- C22H14Br2N2 (space group Pnc2, no. 30): r2SCAN+rVV10 electrons per atom (filled shells, Br 4p) 5.0, band centre from the valence band top (filled shells, Br 4p) -2.36 eV
- SrPtCu2 (space group R3m): r2SCAN meta-GGA electrons per atom (filled shells, Pt 5d) 9.4, band centre from the Fermi level (filled shells, Pt 5d) -3.18 eV, electrons per atom (filled shells, Cu 3d) 9.8, band centre from the Fermi level (filled shells, Cu 3d) -2.81 eV
- KCO2N3 (space group P21/c, no. 14): r2SCAN meta-GGA rms displacement along one axis at 298 K (K) 0.169 Å, rms displacement along one axis at 298 K (C) 0.159 Å, rms displacement along one axis at 298 K (O) 0.195 Å, rms displacement along one axis at 298 K (N) 0.171 Å
- La2SeSF2 (space group P4mm, no. 99): r2SCAN meta-GGA energy above hull 14 meV/atom, cohesive energy 5.90 eV/atom, density 5.94 g/cm³
- Sn3Rh4Nb4Sb (space group P-43m, no. 215): HSE03 computed band gap 0.00 eV
- MnTi4Sb2 (space group I4/mcm, no. 140): r2SCAN meta-GGA log moment slope with log volume 1.90, hydrostatic bulk modulus 84.2 GPa
- NpPb2SrO6 (space group R3, no. 146): r2SCAN+U energy above hull 84 meV/atom, density 8.30 g/cm³
- MnBaH2Cl8 (space group C2/m, no. 12): r2SCAN+U+rVV10 nearest neighbours (H–Cl) 1.39 Å, nearest neighbours (Mn–Cl) 2.28 Å, nearest neighbours (Ba–Cl) 3.05 Å
- Mn2Ca4O7 (space group Cmce, no. 64), at 300 kelvin: r2SCAN+U lattice thermal conductivity 3.1 W/(m K), isotopically pure lattice thermal conductivity 3.1 W/(m K), lattice thermal conductivity in 100 nm grains 2.4 W/(m K), lattice thermal diffusivity 1.2 mm²/s, isochoric heat capacity 2.67 MJ/(m³ K), heat capacity weighted anharmonic linewidth percent of frequency 4.7
- Bi2Sn9Ba3 (space group Immm, no. 71): r2SCAN meta-GGA resistivity times mean free path along worst axis 51.9 ×10⁻¹⁶ Ω m²
- InNi2Zn (space group P4/mmm, no. 123): r2SCAN meta-GGA volume 13.4 Å³/atom
- tungstia (WO3) (space group P21/c, no. 14), C_W center: r2SCAN with HSE06 band edges unpaired electrons (charge +2) 2, unpaired electrons (charge -2) 0.00
- PbCs2O2 (space group P-1, no. 2): r2SCAN+rVV10 shear modulus 9.8 GPa, Young's modulus 25.6 GPa, Poisson ratio 0.31, density 6.07 g/cm³, hydrostatic bulk modulus 21.4 GPa, universal anisotropy index 0.61
- Ga2Zn3Sr2 (space group C2/m, no. 12): r2SCAN meta-GGA resistivity times mean free path along worst axis 34.6 ×10⁻¹⁶ Ω m²
- RbCdSbF6 (space group P312): SevenNet-0 (machine-learned potential) lowest optical phonon at the zone centre (negative if imaginary) -79.10 cm⁻¹
- Pb2ZrTiO6 (space group R3m), Ni on Ti's site, in the growth that favours it most: r2SCAN with HSE06 band edges formation energy with Fermi level at valence band top (charge +1) 1.75 eV, formation energy with Fermi level at valence band top (charge 0) 1.62 eV, formation energy with Fermi level at valence band top (charge -1) 2.67 eV, formation energy with Fermi level at valence band top (charge -2) 3.77 eV, formation energy with Fermi level at valence band top (charge -3) 7.92 eV
- SrTm2O4 (space group Pnma), at 600 K: r2SCAN meta-GGA frequency below which heat is carried in 100 nm grains (50%) 76 cm-1, frequency below which heat is carried in 100 nm grains (90%) 162 cm-1
- KUBr6 (space group Cc): r2SCAN+rVV10 mean Bader basin volume (K) 22.5 Å³, mean Bader basin volume (U) 18.5 Å³, mean Bader basin volume (Br) 39.6 Å³
- Rb2InBiI6 (space group R3): HSE06 hybrid DFT computed band gap 1.64 eV
- La4Sb2TeS (space group Imma, no. 74): r2SCAN+rVV10 nearest neighbours (La–S) 3.09 Å, nearest neighbours (La–Sb) 3.15 Å, nearest neighbours (La–Te) 3.21 Å
- NbTa2P (space group Cmcm, no. 63): r2SCAN meta-GGA bulk modulus 220 GPa
- Ga10Ba3GeO20 (space group C2/m, no. 12): r2SCAN meta-GGA elastic constant (C44) 72.7 GPa, elastic constant (C55) 63.9 GPa, elastic constant (C66) 41.1 GPa, elastic constant (C15) 3.5 GPa, elastic constant (C25) 9.9 GPa, elastic constant (C35) -7.4 GPa
- CoDyGe (space group Pnma, no. 62): r2SCAN meta-GGA largest spin moment within a sphere without 4f moments 1.32 μB, best other order less best altermagnet -1.2 meV per magnetic atom
- AlPt2Ti (space group P4/mmm, no. 123), under biaxial strain of -3% in the (001) plane: vdW-DF3-opt2 (remark: doubtful) energy relative to the unstrained cell 16.96 meV/atom
- Zr3Ru4In (space group Im-3m): r2SCAN meta-GGA magnetic moment 0.00 μB/atom
- PdCu2Te6 (space group P-31m, no. 162): r2SCAN+rVV10 unscreened plasma energy of free electrons 5.74 eV, least unscreened plasma energy over polarisations 5.53 eV, lowest plasmon 17.67 eV, plasmonic quality −ε1/ε2 at 633 nm 1.7, sunlight absorbed by an opaque piece 19 %, daylight through a 10 nm film 25 %
- erbium ferrite (ErFeO3) (space group Pnma, no. 62): HSE06 hybrid DFT formation energy -2.79 eV/atom [lab value: formation enthalpy -1400 kJ/mol (298.15 K, solid-state electrochemical cells and DSC)]
- BeZn5Te6 (space group P3m1): DFT (PBEsol) lowest optical phonon at the zone centre (negative if imaginary) 26.98 cm⁻¹
- stannous sulfide (SnS) (space group P-1, no. 2): r2SCAN+SOC (remark: The undoped crystal's own electrons and holes change the coefficient by 10 μV/K or more up to 10¹⁸ per cm³ at 900 K, and the second set's often at heavier doping and lower temperature too. Those values hang on the gap, and on giving electrons and holes the same relaxation time. r2SCAN usually makes a gap too narrow. HSE06 gives these bands a gap of 0.99 eV) undoped conductivity over relaxation time (600 K) 0.0036 ×10¹⁸ per Ω m s, undoped conductivity over relaxation time (900 K) 0.077 ×10¹⁸ per Ω m s
- NpU2Tl3Te6 (space group C2/m, no. 12): r2SCAN+rVV10 volume 35.6 Å³/atom
- Ga5Ac3PbO14 (space group P321, no. 150): r2SCAN shifted to the HSE06 gap refractive index at 589 nm (across c) 1.94, refractive index at 589 nm (along c) 1.96
- Cs2H2FI3 (space group Fmm2, no. 42): DFT (PBEsol) formation energy -1.30 eV/atom